Within r²SCAN, Mn11CoGe4 (Pmm2) is found to have a net spin moment of 1.11 Bohr magnetons per atom. Within HLE17, ScPdNiGa (F-43m) (with the lattice vectors of TiPdNiGa) is found to have a net spin moment of 0.00 Bohr magnetons per atom. MoFe (R-3m) was studied in r²SCAN, where its net spin moment equals 0.00 Bohr magnetons per atom. Measurements on unstrained MnFe2Si (Fm-3m) find a saturation moment per atom of 0.4625 μB (2 K, spontaneous magnetization). Within AM05, L21 MnFe2Si (+1.5% uniaxial deformation along [001], cell otherwise fixed) is found to have a net spin moment of 0.75 Bohr magnetons per atom. Within PBEsol, Co4NiCu3 (R-3m) ((10-10) plane strained biaxially by +1%, remaining dimensions unchanged) is found to have a net spin moment of 0.87 Bohr magnetons per atom. Within r²SCAN+rVV10, C22H22CoN8O6S2 (P-1) is found to have a net spin moment of 0.05 Bohr magnetons per atom. Within MS-PBEl, VMo2S4 (C2/m) is found to have a net spin moment of 0.39 Bohr magnetons per atom. Within r²SCAN+rVV10, Ho2CrO2S4 (Immm) (remark: 4f moments left out) is found to have a net spin moment of 0.00 Bohr magnetons per atom. Within HSE06, In2Ti2O7 (C2/m) is found to have a net spin moment of 0.00 Bohr magnetons per atom. AuBi2 (P-3m1) was studied in r²SCAN+rVV10, where its net spin moment equals 0.00 Bohr magnetons per atom. Within LDA, KRuO3 (P21/c) (remark: doubtful: the k-mesh, or the interpolation on it, may be too coarse) is found to have a net spin moment of 0.05 Bohr magnetons per atom. Within r²SCAN, AgFeSnSe4 (Imma) ((001)-plane biaxial strain: -1%) is found to have a net spin moment of 0.14 Bohr magnetons per atom. α-NiMoO4 (C2/m) was studied in r²SCAN, where its net spin moment equals 0.00 Bohr magnetons per atom. Y2CoC (Immm) was studied in r²SCAN+rVV10, where its net spin moment equals 0.00 Bohr magnetons per atom. Within r²SCAN+U, Na3FeRh2O6 (C2/m) is found to have a net spin moment of 0.00 Bohr magnetons per atom. Within r²SCAN, Hf2MnZn (P4/mmm) is found to have a net spin moment of 0.00 Bohr magnetons per atom. Within PBEsol, Co2AuSn (P4/mmm) ((100)-plane biaxial strain: +2%) is found to have a net spin moment of 0.31 Bohr magnetons per atom. Cu2CoSiTe4 (I-42m) was studied in r²SCAN (remark: not the ground state), where its net spin moment equals 0.37 Bohr magnetons per atom. MnV3P2 (I4mm) was studied in HSE06, where its net spin moment equals 0.85 Bohr magnetons per atom. MgGa2GeSb4 (I-42m) was studied in r²SCAN+rVV10, where its net spin moment equals 0.00 Bohr magnetons per atom. Within r²SCAN, Li3NiCr3S8 (R-3m) is found to have a net spin moment of 0.00 Bohr magnetons per atom. Within HISS, CoCu3 (Cmcm) (magnetic configuration: parallel) (remark: doubtful) is found to have a net spin moment of 0.49 Bohr magnetons per atom. Within PBEsol, TiCo (Pm-3m) (remark: doubtful) is found to have a net spin moment of 0.34 Bohr magnetons per atom. SrCoPdO6 (P312) was studied in N12, where its net spin moment equals 0.33 Bohr magnetons per atom. Within r²SCAN, NbWCo4 (F-43m) is found to have a net spin moment of 1.24 Bohr magnetons per atom. SrSnGeO5 (C2/c) was studied in HSE06, where its net spin moment equals 0.00 Bohr magnetons per atom. Within r²SCAN, Sr3Ca3RhPd2 (P-6) is found to have a net spin moment of 0.00 Bohr magnetons per atom. MgNi3O6 (P-1) was studied in r²SCAN, where its net spin moment equals 0.00 Bohr magnetons per atom. GdFe3(BO3)4 (R32) was studied in vdW-DF-cx (remark: in its own antiferromagnetic order), where its net spin moment equals 0.00 Bohr magnetons per atom. Ag2PdAuI6 (P-1) was studied in r²SCAN+rVV10, where its net spin moment equals 0.00 Bohr magnetons per atom. Within r²SCAN, ScPo (R-3m) is found to have a net spin moment of 0.00 Bohr magnetons per atom. Within r²SCAN+rVV10, CuSi2P3 (P31) is found to have a net spin moment of 0.00 Bohr magnetons per atom.